First-principles data

compound; space group; case; method; remark; result; expt.
CaSnO3; R-3; interstitial H; DD-RSH-CAM; further charges may be stable; "transition level above valence band (+1/-1) 5.80 eV; transition level below conduction band (+1/-1) 0.53 eV"; -
AcEuS2; No. 123; -; r²SCAN+rVV10; -; "plasma frequency 3.84 eV; rms Fermi velocity 6.99 ×10⁵ m/s; resistivity times mean free path 24.3 ×10⁻¹⁶ Ω m²; lowest plasma frequency 3.60 eV; highest plasma frequency 4.28 eV; resistivity times mean free path along best axis 20.0 ×10⁻¹⁶ Ω m²"; -
C10H10N2S6Zn; No. 15; -; r²SCAN+rVV10; -; "electron mass (along b) 1.6 m_e; electron mass (at 18° from the normal to the ab plane) 2.3 m_e; electron mass (at 18° from a) 3.0 m_e"; -
Mg10TiSnO20B4; No. 12; -; r²SCAN; -; "energy above hull 0.0 meV/atom; cohesive energy 5.84 eV/atom; density 3.69 g/cm³; formation energy with spin-orbit coupling -2.881 eV/atom"; -
K5(CN2)3; Im-3m; -; r²SCAN; -; "electrons per atom (filled shells, K 3p) 6.0; band centre from the Fermi level (filled shells, K 3p) -12.78 eV; electrons per atom (filled shells, C 2p) 2.0; band centre from the Fermi level (filled shells, C 2p) -4.31 eV; electrons per atom (filled shells, N 2p) 4.0; band centre from the Fermi level (filled shells, N 2p) -2.56 eV"; -
Al4Pt4V3Ta; No. 215; -; HSE06; -; "density 9.960 g/cm³; mean distance to the nearest neighbour 2.536 Å; lattice constant a 5.884 Å; mean distance from Ta to its 4 nearest neighbours 2.583 Å; mean distance from V to its 4 nearest neighbours 2.536 Å"; -
MnCaPH; No. 186; -; SevenNet-l3i5 (machine-learned potential); not the ground state; lowest optical phonon at the zone centre (negative if imaginary) 85.28 cm⁻¹; -
Ta2Sn2Pb4O13; No. 44; -; r²SCAN; -; distance to the next valence band 0.04 eV; -
TiIrP; P21/m; -; r²SCAN; -; volume 14 Å³/atom; -
Ca4Ir6O19; I23; -; HSE06; -; calculated band gap 0.0 eV; -
Sn2IrTi8; No. 71; -; r²SCAN; -; "states at the Fermi level per eV per atom of its element (Ti 3d) 0.99; states at the Fermi level per eV per atom of its element (Ir 5d) 0.20; states at the Fermi level per eV per atom of its element (Sn 5s) 0.016; states at the Fermi level per eV per atom of its element (Sn 5p) 0.12"; -
Mg3NbRh4; I4/mmm; -; r²SCAN; -; "permittivity at 633 nm (ε1) -0.30; permittivity at 633 nm (ε2) 22"; -
NpBi2Tl3Se6; No. 12; -; r²SCAN+rVV10; -; calculated band gap 0.6 eV; -
Sn4CoFe; No. 97; (100) slab, terminated by 2 Sn, with FeCo beneath; r²SCAN; -; surface energy 0.8 J/m2; -
Ca2CdSi; Fm-3m; -; HSE06; -; "density of states within about 0.2 eV of the Fermi level 0.199 states/eV per atom; mean Fermi velocity 4.415 10⁵ m/s; shear modulus (Hill average) 28.26 GPa; Young's modulus (Hill average) 68.63 GPa; elastic constant C11 69.72 GPa; elastic constant C12 25.21 GPa"; -
Zn6Cu6Ti; No. 71; -; r²SCAN; -; calculated band gap 0.0 eV; -
Sr2NiGe; R3m; (11-20) surface, 10.5 Å film; GGA-PBEsol; -; density of states within about 0.2 eV of the Fermi level 0.901 states/eV per atom; -
ordered Ga0.25Al0.75N; No. 6; neutral nitrogen-site vacancy (V_N), N-rich limit; r²SCAN; -; defect formation energy 5.2 eV; -
La2IrAu3Ge4; P4mm; -; r²SCAN; -; "elastic constant (C11) 170 GPa; elastic constant (C12) 78.2 GPa; elastic constant (C13) 94.2 GPa; elastic constant (C33) 167 GPa; elastic constant (C44) 48.7 GPa; elastic constant (C66) 33.2 GPa"; -
Rh2Th5; No. 15; -; r²SCAN with the coupling to phonons; -; Sommerfeld coefficient γ in r2SCAN 35.13 mJ/(mol K²); -
Sn4GaPd3La2; No. 115; -; r²SCAN; -; "reflectance (450 nm) 49 %; reflectance (550 nm) 52 %; reflectance (633 nm) 56 %; reflectance (650 nm) 57 %"; -
UCrAcO6; No. 163; -; r²SCAN+U; -; "Neel temperature 1.8 K; mean field temperature 2.1 K; Curie Weiss temperature -0.012 K; magnon bandwidth 0.45 meV; fastest magnon speed 0.15 km/s"; -
Sn6PdSr2; No. 164; -; r²SCAN; metallic, and in good metals electrons carry most of the heat; "bulk over shear modulus 2.37; longitudinal sound speed 3.38 km/s; transverse sound speed 1.76 km/s; mean sound speed 1.97 km/s; Debye temperature 195 K; minimum lattice thermal conductivity 0.43 W/(m K)"; -
SrPd2(111)/Ca2SnO4(010) stack; -; -; r²SCAN+rVV10; -; "shortest distance across 2.28 Å; interface dipole -1.75 eV"; -
moganite (silica); -; -1.5% (100) biaxial strain; HSE06; -; volume 13 Å³/atom; unstrained SiO2 (C2/c): volume 12.67 Å³/atom (298 K, diffraction)
Co7Pt; Fm-3m; -; r²SCAN; -; "density 10.90 g/cm³; energy above competing phases 49 meV/atom; cohesive energy 4.85 eV/atom; states at Fermi level 0.81 per eV per atom"; -
TaMn2Te6; No. 12; -; r²SCAN+rVV10; -; "resistivity times mean free path along worst axis 40.4 ×10⁻¹⁶ Ω m²; spin polarisation of current 54 %"; -
Sn2GaMg8; No. 12; -; r²SCAN; -; "nearest neighbours (Mg–Ga) 2.81 Å; nearest neighbours (Mg–Sn) 2.94 Å"; -
Ta(110)/AgCu2PS4(110) stack; -; -; r²SCAN+rVV10; -; "shortest distance across 2.36 Å; interface dipole -0.0772 eV"; -
Sc on GaN(10-10); -; -; r²SCAN; -; interface energy -4.61 J/m²; -
double perovskite TaCrCa2O6; -; T/K = 300; r²SCAN+U; -; "lattice thermal conductivity 6.9 W/(m K); isotopically pure lattice thermal conductivity 7.0 W/(m K); lattice thermal conductivity in 100 nm grains 4.5 W/(m K); lattice thermal diffusivity 2.5 mm²/s; isochoric heat capacity 2.79 MJ/(m³ K); heat capacity weighted anharmonic linewidth percent of frequency 1.6"; -
rhombohedral antimony telluride; No. 166; applied [1-100]–[0001] shear of +3.38%; r²SCAN+D3(BJ); -; "energy relative to the unstrained cell 2.096 meV/atom; shear stress 0.558 GPa"; -